Calculated properties

Calculations on monoclinic Cu2CdSiSSe3 (Cm) with PET-MAD-S 1.6+D3(BJ) (machine-learned potential) (remark: without LO-TO splitting) yield a highest optical phonon frequency at Γ of 454 cm^-1. Calculations on monoclinic La8CoRh2Pd (P2/m) with r²SCAN yield a principal EFG component Vzz at the Pd site of 11.8 ×10²¹ V/m², an EFG asymmetry parameter η at the Pd site of 0.85, a Pd quadrupolar coupling constant CQ (absolute value) of 188 MHz and a highest ν_NQR(Pd) of 51.0 MHz. Calculations on cubic Co3Ge (Pm-3m) with r²SCAN yield an interband part of Im ε(ω) at a photon energy of 0.5 eV of 34, an interband part of Im ε(ω) at a photon energy of 0.75 eV of 32, an interband part of Im ε(ω) at a photon energy of 1 eV of 32, an interband part of Im ε(ω) at a photon energy of 1.25 eV of 19, an interband part of Im ε(ω) at a photon energy of 1.5 eV of 21 and an interband part of Im ε(ω) at a photon energy of 2 eV of 17. Calculations on hexagonal YPd2Al3 (P6/mmm) with GGA-PBEsol yield an average DOS within approximately ±0.2 eV of the Fermi level of 0.422 states/eV per atom. Calculations on rhombohedral RbLuSe2 (R-3m) with r2SCAN+rVV10 yield an electron effective mass m* of 0.48 mₑ. Calculations on the point defect Mg_i in trigonal Bi4SiSe7 (P-3m1) with a hydrogen-like model (on r2SCAN+rVV10's band mass) (remark: a hydrogen-like estimate) yield a depth of the donor charge transition level from the CBM of 0.00 eV and a trap depth of the deepest defect level, relative to the nearest band edge of 0.00 eV. With r2SCAN+rVV10, we obtain for TeF4 (P212121) a volume of 14.2 Å³/atom. As measured, TeF4 (P212121) has a volume of 16.07 Å³/atom (diffraction). With r2SCAN+U, we obtain for cubic CaCu3Ga2Nb2O12 (Pn-3) a closest Cu–O contact distance of 1.97 Å, a closest Ga–O contact distance of 1.98 Å, a closest Nb–O contact distance of 1.99 Å and a closest Ca–O contact distance of 2.62 Å. With r2SCAN with spin–orbit coupling, we obtain for electron transport in hexagonal RbMo3Se3 (P6_3/m) (remark: The undoped crystal's own electrons and holes change the coefficient by 10 μV/K or more up to 10²⁰ per cm³ at 300 K, up to 10²⁰ at 600 K and up to 10²¹ at 900 K, and the second set's often at heavier doping and lower temperature too. Those values hang on the gap, and on giving electrons and holes the same relaxation time. r2SCAN can close a real gap. HSE06 gives these bands no gap) a maximum power factor divided by relaxation time at 600 K of 0.98 ×10¹⁰ W/(m K² s) and a maximum power factor divided by relaxation time at 900 K of 1.5 ×10¹⁰ W/(m K² s). With HSE, we obtain for the (001) surface of monoclinic KLi2(OH)3 (P2_1/m) (H-terminated, with O beneath, from the bulk band edges) a surface electron affinity χ of -0.72 eV. Calculations on tetragonal TmAgW2O8 (I-4) (temperature: 300) with HSE yield a HSE06 BTE lattice thermal conductivity κL in the best-conducting direction at 300 K of 1.62 W/m·K, an orientation-averaged phonon thermal conductivity at 300 K excluding phonon-isotope scattering (BTE with the HSE06 hybrid functional) of 1.58 W/m·K, a HSE06-BTE ratio of four-phonon to total scattering for heat-conducting modes at T = 300 K of 6.9 %, a phonon mean-free-path at a normalised accumulated thermal conductivity of 0.5 at 300 K (Peierls–Boltzmann equation, HSE06) of 5.0 nm, a lattice thermal conductivity κa at 300 K (Boltzmann transport, HSE06 hybrid functional) of 1.62 W/m·K and a κL along b at 300 K (BTE, HSE06) of 1.62 W/m·K. Calculations on trigonal CsKHg2Sb2 (P-3m1) with r2SCAN+rVV10 yield an average Bader charge of Cs of 0.74 e, an average Bader charge of K of 0.79 e, an average Bader charge of Hg of -0.29 e and an average Bader charge of Sb of -0.47 e.